Simulation summary

When LiMn₂Ge (Fm-3m, #225) is calculated with DFT (r2SCAN), the mean atomic volume is 14.0 Å³ per atom. We ran PBE+D4 on NaLiCl2 (P4/mmm) and found that its mean atomic volume is 20.0 Å³ per atom. When CuAu-ordered InGaSb₂ (P-4m2, #115) is calculated with PET-OMAD-S (machine-learned potential), the mean atomic volume is 31.5 Å³ per atom. When PdS (P63/mmc) is calculated with DFT (LDA), the mean atomic volume is 15.4 Å³ per atom. As measured, PdS (P42/m) has a volume of 17.07 Å³/atom (diffraction). When monoclinic niobium ditelluride (NSP calculation) is calculated with r2SCAN+rVV10, the mean atomic volume is 26.6 Å³ per atom. Measurements on NbTe2 (C2/m) find a volume of 26.20 Å³/atom (diffraction). When PbBiSe₂I (R3m, #160) is calculated with rev-vdW-DF2, the mean atomic volume is 32.7 Å³ per atom. We ran r2SCAN+rVV10 on Bi2O2(TeO3) (Cmc21) and found that its mean atomic volume is 15.5 Å³ per atom. Experiment gives Bi2O2(TeO3) (Aem2) a volume of 16.48 Å³/atom (diffraction). We ran DFT (r2SCAN) on KLaCo₄As₄ (P4/mmm, #123) and found that its mean atomic volume is 18.8 Å³ per atom.